Computed values

orthorhombic GaAl₂N₃ [Immm, #71] by DSH -> calculated minimum direct band gap 4.867 eV [measured: GaAl2N3 (alloy, P63mc): band gap = 4.87 eV (film, optical transmittance and reflectance)]
tetragonal Hf₂TiNi₄Sb₄ [I4̄2m, #121] by DFT-r2SCAN -> maximum thickness-shear electromechanical coupling coefficient k² 0.1 %, max. e31,f (clamped film) 0.15 C/m², energy harvesting figure of merit in the optimum orientation 0.11 GPa
orthorhombic CoPt₄Cu₂ [Cmmm, #65] by DFT-r2SCAN -> nearest-neighbour Cu–Cu distance 2.37 Å, d_NN(Pt–Cu) 2.60 Å, nearest-neighbour Co–Co distance 2.68 Å
orthorhombic Sr₂RuPtIn₄ [Amm2, #38] by DFT-r2SCAN -> Fermi-level density of states g(E_F) in the presence of SOC 0.56 per eV per atom
Sr3BSbN2 [P212121] by DFT-HSE06 -> calculated E_g (direct) 1.23 eV, bandgap calculated with spin–orbit coupling (SOC) 1.21 eV
trigonal KCdAu₃(CN)₆ [P312, #149] by r2SCAN shifted to the HSE06 gap + spin-orbit coupling -> calculated absorption onset relative to the band gap 0.00 eV, direct absorption onset at α = 10 μm⁻¹ 3.04 eV, direct absorption coefficient at 589 nm 0.00 per μm, ideal solar conversion efficiency of a 0.5 micron thick PV cell without phonon-assisted absorption 8.9 %
tetragonal V₅Ni₄P₄ [I4/m, #87] by DFT-r2SCAN -> worst-axis resistivity scaling figure of merit ρ_0 × λ 19.8 ×10⁻¹⁶ Ω m²
cubic NdHg [Pm3̄m, #221] by DFT-r2SCAN -> calculated band gap 0.0 eV
cubic MgTiIrAl [F4̄3m, #216] by DFT-r2SCAN -> E_hull 7 meV atom⁻¹, cohesive energy E_c 5.01 eV/atom, calculated density 8.06 g cm⁻³, formation enthalpy with spin-orbit coupling -0.724 eV/atom
orthorhombic Rb₂AuCl [Cmcm, #63] by r2SCAN+rVV10 shifted to the HSE06 gap -> calculated absorption onset relative to the band gap 0.98 eV, direct absorption coefficient at 589 nm 11 per μm, ideal solar conversion efficiency of a 0.5 micron thick PV cell without phonon-assisted absorption 8.7 %
monoclinic LiSbBr₆ [C2/m, #12] by r2SCAN+rVV10 shifted to the HSE06 gap -> long-wavelength limit of the optical refractive index n_∞ 1.99, ε_∞ 3.95, n at 589 nm 2.28, birefringence in the long-wavelength limit 0.112, birefringence at 589 nm 0.328, direct absorption onset at α = 1 μm⁻¹ 1.96 eV
FeGeMoO6 [P42nm] by r2SCAN+U -> electron band mass 5.20 mₑ